Q: What does PBEsol give for O3-type sodium cobalt oxide (NaCoO2)?
A: The S_298.15 is 60.24 J/(mol K).

Task: estimate the PET-OMAD-S (machine-learned potential) result for trigonal CaCd2P2 (P-3m1).
Answer: S_298.15 174.60 J/(mol K)

Task: estimate the PET-OMAD-S (machine-learned potential) result for tetragonal TaMo3 (P4/mmm).
Answer: S_298.15 121.32 J/(mol K)

Task: estimate the PET-OMAD-S (machine-learned potential) result for akimotoite (magnesium metasilicate) (MgSiO3) (P = 3 GPa).
Answer: S_298.15 53.80 J/(mol K)
Experiment gives MgSiO3 (R-3) at ambient pressure a standard entropy of 53.7 J/(mol K) (298.15 K, thermal relaxation calorimetry).